Calculated properties

- L21 TiCu2Al, +3% uniaxial strain along [110]: EAM (force field) (remark: without LO-TO splitting) highest zone-center phonon 273 cm⁻¹
- TiSi2O6 in C2, #5: PBEsol (remark: without LO-TO splitting) highest zone-center phonon 1093 cm⁻¹
- Pt2VNiGe2 in P-4m2, #115: MACE-MPA-0 (machine-learned potential) (remark: without LO-TO splitting) highest zone-center phonon 240 cm⁻¹
- Ge5SSe3Te in R3m: PBEsol (remark: doubtful: it relaxed to a cell whose proportions differ from the given one's by over 8%; without LO-TO splitting) highest zone-center phonon 234 cm⁻¹
- Y2ZnPt3 in R-3m, #166, on the lattice of Y2ZnNi3: PBEsol (remark: without LO-TO splitting) highest zone-center phonon 340 cm⁻¹
- YNiSiN in P4/nmm, #129: r2SCAN (remark: without LO-TO splitting) highest zone-center phonon 824 cm⁻¹
- FeRu3 in C2/m, #12: r2SCAN (remark: not the ground state; without LO-TO splitting) highest zone-center phonon 225 cm⁻¹
- RbMgCl3 in Pm-3m, #221, +0.5% biaxial strain in the (110) plane: WC (remark: without LO-TO splitting) highest zone-center phonon 293 cm⁻¹
- orthorhombic HgO, +2.25% shear strain between [100] and [001]: PET-OMAD-S+D3(BJ) (machine-learned potential) (remark: without LO-TO splitting) highest zone-center phonon 576 cm⁻¹
- Au2Cu3 in I4/mmm, #139: r2SCAN (remark: without LO-TO splitting) highest zone-center phonon 203 cm⁻¹
- MgTiO3 in Cmcm, #63, on the lattice of MgSiO3: HSE06 (remark: without LO-TO splitting) highest zone-center phonon 915 cm⁻¹; vs experimental value: unstrained MgTiO3 (R-3): highest zone-centre phonon = 714 cm⁻¹ (powder, 293 K, Raman spectroscopy)
- CaO3 in Aea2, +1% biaxial strain in the (001) plane: PBEsol (remark: without LO-TO splitting) highest zone-center phonon 926 cm⁻¹
- Co2PtNiCu4 in P3m1, #156: MACE-MPA-0 (machine-learned potential) (remark: without LO-TO splitting) highest zone-center phonon 245 cm⁻¹
- MgB2S4 in I4/m, #87: PBEsol (remark: without LO-TO splitting) highest zone-center phonon 791 cm⁻¹
- TiCuAl2 in Imm2, on the lattice of CoCuAl2: r2SCAN (remark: without LO-TO splitting) highest zone-center phonon 514 cm⁻¹
- MoCr4Zn in F-43m, #216: PET-OMat-S (machine-learned potential) (remark: without LO-TO splitting) highest zone-center phonon 387 cm⁻¹